{"formula": "UCo2Sn", "sg": "Fm-3m", "xc": "r2SCAN meta-GGA", "shear modulus G [GPa]": 69.3, "Young modulus [GPa]": 177}
{"formula": "CaC2 (calcium carbide)", "sg": "I4/mmm", "xc": "DFT (PBEsol)", "remark": "without LO-TO splitting", "highest Γ-point phonon frequency [cm-1]": 1876, "measured": "highest zone-centre phonon 1858 cm⁻¹ (Raman)"}
{"formula": "perovskite KMgF3", "sg": "Pm-3m", "xc": "r²SCAN+rVV10", "volume per atom [A^3/atom]": 12.4, "measured": "volume 12.70 Å³/atom (diffraction)"}
{"formula": "SrZnPF", "sg": "P4/nmm", "xc": "G0W0@r²SCAN", "lowest direct Eg^QP (G0W0 from r2SCAN) [eV]": 2.02, "difference between the direct and fundamental band gaps (G0W0 from r2SCAN) [eV]": 0.00}
{"formula": "tetragonal hafnium dihydride", "xc": "DFT (PBE)", "calculated E_gap [eV]": 0.00}
{"formula": "cubic perovskite cesium cadmium fluoride", "xc": "DFT-LDA", "average electron effective mass [m0]": 0.39}
{"formula": "Ga2SeS2", "sg": "Cc", "xc": "HSEsol", "calculated smallest direct band-gap energy Eg,dir [eV]": 2.73, "volumetric mass density [g/cm3]": 4.20, "decomposition energy (negative if stable) [meV/atom]": 8}
{"formula": "Ta2WIr3Ge3", "sg": "Imm2", "xc": "DFT (PBE)", "ΔEf [eV atom⁻¹]": -0.38}
{"formula": "Y2GeI2", "sg": "R-3m", "case": "sheet, 2 layers", "xc": "PBE+D3(BJ)", "energy of cleavage [J m⁻²]": 0.26}
{"formula": "NaCaScF6", "sg": "P3", "xc": "r2SCAN meta-GGA", "volumetric mass density [g/cm3]": 3.67, "cohesive energy [eV atom⁻¹]": 5.34}
{"formula": "cubic antiperovskite Sr3NSb", "xc": "DFT (PBEsol)", "bulk modulus [GPa]": 50}
{"formula": "TaIrRh2", "sg": "P4/mmm", "xc": "DFT (PBE)", "volume per atom [A^3/atom]": 14.9}
{"formula": "POCl2F", "sg": "C2/m", "xc": "r²SCAN+rVV10", "volumetric mass density [g/cm3]": 2.11, "decomposition energy (negative if stable) [meV/atom]": 28, "cohesive energy [eV atom⁻¹]": 3.69}
{"formula": "HfGa4", "sg": "I4/mmm", "xc": "DFT (PBE)", "total magnetic moment per atom [μB/atom]": 0.00}
{"formula": "TaNb2", "sg": "I4/mmm", "xc": "r2SCAN meta-GGA", "volume per atom [A^3/atom]": 18.0}
{"formula": "HfTi2N3", "sg": "Immm", "case": "(001) surface plane, 4.6 Å film", "xc": "DFT (PBE)", "remark": "doubtful: it includes the strain energy of another functional's geometry", "surface formation energy [J m⁻²]": 2.78}
{"formula": "10^19.75 cm⁻³ Ga-doped germanium grown at a temperature of 850 °C", "xc": "VASP (PBEsol with hybrid band edges)", "remark": "in holes, at the solubility limit", "log10 doping limit (cm⁻³)": 20.63}
{"formula": "BaH2 (barium hydride)", "sg": "P6_3/mmc", "xc": "HSE06 hybrid DFT", "calculated E_gap [eV]": 2.67}
{"formula": "SbF4", "sg": "C2", "xc": "r²SCAN+D4", "volumetric mass density [g/cm3]": 4.07, "decomposition energy (negative if stable) [meV/atom]": 14}
{"formula": "BaSrP4O12", "sg": "P2/m", "xc": "RPBE", "orientationally averaged effective hole mass (harmonic average) [m0]": 2.872}
{"formula": "YAuSn", "sg": "P6_3mc", "case": "no spin", "xc": "r2SCAN meta-GGA", "volumetric mass density [g/cm3]": 9.51, "cohesive energy [eV atom⁻¹]": 4.51, "Fermi-level density of states [per eV per atom]": 0.12}
{"formula": "ThGe2", "sg": "Cmmm", "xc": "r2SCAN meta-GGA", "shear modulus G [GPa]": 55, "Young modulus [GPa]": 137}
{"formula": "hexagonal H2CdO2", "xc": "HSE06@PBE", "calculated E_gap [eV]": 3.26, "measured": "H2CdO2 (P-3m1): band gap 4.45 eV (nanostructure, 40 nm, optical absorption)"}
{"formula": "Ba2CuOsO6", "sg": "I4/mmm", "xc": "r²SCANh", "maximum magnetic moment on an individual atom [Bohr magnetons]": 0.84, "spontaneous magnetization [T]": 0.00}